First-principles data

[r2SCAN meta-GGA] L21 Ag2HoIn: formation enthalpy = -0.4 eV per atom
[a learned potential, on slabs that it relaxed and DFT didn't] CrO3V [P2/c], face: (1 0 0): weighted surface energy ⟨γ⟩ from the Wulff construction (slabs optimised with an ML potential, not with DFT) = 1.86 J/m^2, area fraction of the dominant facet family in the Wulff shape (MLIP-relaxed slabs, no DFT relaxation) = 33 %, Wulff shape flatness (MLIP-relaxed slabs, no DFT relaxation) = 1.01, elongation of the Wulff construction from slabs optimized with a machine learning interatomic potential but not with DFT = 1.03, Wulff shape sphericity (MLIP-relaxed slabs, no DFT relaxation) = 0.94, relative area of the {100} form in the equilibrium morphology (slabs optimised with a machine-learning force field, not by DFT) = 17 %
[HSE06+D3] SnSe [Pnma]: volume per atom = 25 Å3/atom; vs expt.: SnSe (Fm-3m): volume 27.27 Å³/atom (diffraction)
[WC] rock-salt CaS [Fm-3m], -1.2% uniaxial strain along [001] (remark: doubtful): electron effective mass = 0.40 m₀
[r2SCAN meta-GGA] CsFe2O8P2 [I-42m]: formation enthalpy = -2.1 eV per atom
[DFT-LDA] C4HfNb3 [Pm-3m]: B0 = 318 GPa
[r2SCAN+rVV10] AlNaNi2O6 [Cm], spin-unpolarized: density ρ = 4.42 g/cm3, cohesive energy (E_coh) = 4.88 eV per atom
[r2SCAN meta-GGA] Rh2FeGa [Fm-3m]: formation enthalpy = -0.5 eV per atom
[r2SCAN meta-GGA] B2Rh4Sn [I4/mcm]: formation enthalpy = -0.3 eV per atom
[DFT (r2SCAN)] MnNaSb [P4/nmm], start: r²SCAN: band gap of the r2SCAN starting point for G0W0 = 0.76 eV
[SevenNet-l3i5 (machine-learned potential)] Co2MoRu [P4/mmm] (remark: without LO-TO splitting): highest-frequency Γ mode without LO–TO splitting = 239 cm⁻¹
[r2SCAN meta-GGA] Li2MgGeS4 [Pmn21]: ion-clamped dielectric constant = 4.08, min. optical phonon freq. (Γ point) = 73 cm⁻¹, wavenumber of the highest vibrational mode at the Brillouin zone center with TO–LO splitting = 452 cm⁻¹, average frequency of the IR-active modes = 277 cm⁻¹
[r2SCAN meta-GGA] NaNbO2 [P-6m2]: hole effective mass in the heaviest direction = 1.08 m₀, minimum CB to CB+1 separation ΔE_min around the CBM = 0.13 eV, energy separation between the CBM and the opposite-spin conduction band edge = 0.00 eV, absolute VBM offset between spin channels = 0.00 eV
[HSE06@PBE] rutile zinc fluoride [P42/mnm], external pressure of 12 GPa: calculated Eg (direct) = 6.263 eV; vs expt.: ZnF2 (P42/mnm) at ambient pressure: band gap 7.0 eV
[r2SCAN+rVV10] AgITe3 [Pmna]: calculated band gap = 1.1 eV
[r2SCAN+rVV10] CuGaSiSe4 [I-4]: density ρ = 4.97 g/cm3, decomposition energy (negative if stable) = 0 meV atom⁻¹, cohesive energy (E_coh) = 3.79 eV per atom; vs expt.: CuGaSiSe4 (tetragonal): density 4.71 g/cm³ (calculated from X-ray cell)